{"formula": "IO2 (P21/c, 24 atoms per cell, 298 K, diffraction)", "source": "lab-measured", "unit cell volume": "389.2 Å³, or 16.22 Å³ per atom"}
{"formula": "Y6Fe23 (Th6Mn23 type, Fm-3m, 116 atoms per cell, powder, X-ray diffraction)", "source": "lab-measured", "unit cell volume": "1759 Å³, or 15.17 Å³ per atom"}
{"formula": "HgH4C2S2O8F6 (P-1, 46 atoms per cell, 295 K, diffraction)", "source": "lab-measured", "unit cell volume": "598.9 Å³, or 13.02 Å³ per atom"}
{"formula": "TlSe (I4/mcm, Z = 8, diffraction)", "source": "lab-measured", "unit cell volume": "448.4 Å³, or 28.02 Å³ per atom"}
{"formula": "C17H14N2 (C2/m, Z = 4, 296 K, diffraction)", "source": "lab-measured", "unit cell volume": "1354 Å³, or 10.25 Å³ per atom"}
{"formula": "AsSe (P21/c, 32 atoms per cell, diffraction)", "source": "lab-measured", "unit cell volume": "852.3 Å³, or 26.63 Å³ per atom"}
{"formula": "PW3O11 (P212121, Z = 4, diffraction)", "source": "lab-measured", "unit cell volume": "817.7 Å³, or 13.63 Å³ per atom"}
{"formula": "Er2CdS4 (Fd-3m, 56 atoms per cell, diffraction)", "source": "lab-measured", "unit cell volume": "1368 Å³, or 24.42 Å³ per atom"}
{"formula": "BN (zinc blende, F-43m, 8 atoms per cell, 295 K, single-crystal x-ray diffraction)", "source": "lab-measured", "unit cell volume": "47.25 Å³, or 5.91 Å³ per atom"}
{"formula": "Zn2TiO4 (spinel, Fd-3m, 56 atoms per cell, single crystal, 298 K)", "source": "lab-measured", "unit cell volume": "607.5 Å³, or 10.85 Å³ per atom"}
{"formula": "NaSnP (P63mc, 6 atoms per cell, 298 K, powder XRD)", "source": "lab-measured", "unit cell volume": "152.4 Å³, or 25.41 Å³ per atom"}
{"formula": "Sr2FeMoO6 (double perovskite, I4/mmm, Z = 2, single crystal, 298 K, X-ray diffraction)", "source": "lab-measured", "unit cell volume": "245.3 Å³, or 12.27 Å³ per atom"}
{"formula": "Ta9Pb12O20F29 (I4/m, 140 atoms per cell, diffraction)", "source": "lab-measured", "unit cell volume": "2055 Å³, or 14.68 Å³ per atom"}
{"formula": "CsLiP2O6 (Fdd2, Z = 32, diffraction)", "source": "lab-measured", "unit cell volume": "4891 Å³, or 15.28 Å³ per atom"}
{"formula": "SrZnSi (Ni2In type, P63/mmc, Z = 2, X-ray diffraction)", "source": "lab-measured", "unit cell volume": "144.4 Å³, or 24.07 Å³ per atom"}
{"formula": "CsMnGa2P3H4O14 (C2/c, 100 atoms per cell, 296 K, diffraction)", "source": "lab-measured", "unit cell volume": "1182 Å³, or 11.82 Å³ per atom"}
{"formula": "CaCd2Sb2 (P-3m1, 5 atoms per cell, diffraction)", "source": "lab-measured", "unit cell volume": "142.2 Å³, or 28.44 Å³ per atom"}
{"formula": "Ta5Si3 (hexagonal, P63/mcm, Z = 2)", "source": "lab-measured", "unit cell volume": "252.8 Å³, or 15.80 Å³ per atom"}
{"formula": "NaUH2S2O9 (P3221, Z = 3, 296 K, diffraction)", "source": "lab-measured", "unit cell volume": "553.4 Å³, or 12.30 Å³ per atom"}
{"formula": "Nb5As3 (Pnma, 64 atoms per cell, diffraction)", "source": "lab-measured", "unit cell volume": "1082 Å³, or 16.90 Å³ per atom"}
{"formula": "Li2PrO3 (Cmmm, Z = 2, diffraction)", "source": "lab-measured", "unit cell volume": "149 Å³, or 12.41 Å³ per atom"}
{"formula": "La3NiGaS7 (P63, Z = 2, powder XRD)", "source": "lab-measured", "unit cell volume": "533.1 Å³, or 22.21 Å³ per atom"}
{"formula": "In6WO12 (rhombohedral, R-3, hexagonal axes, 57 atoms per cell, powder, X-ray diffraction)", "source": "lab-measured", "unit cell volume": "696 Å³, or 12.21 Å³ per atom"}
{"formula": "TlYbSe2 (R-3m, hexagonal axes, Z = 3, 295 K, powder XRD)", "source": "lab-measured", "unit cell volume": "333.2 Å³, or 27.77 Å³ per atom"}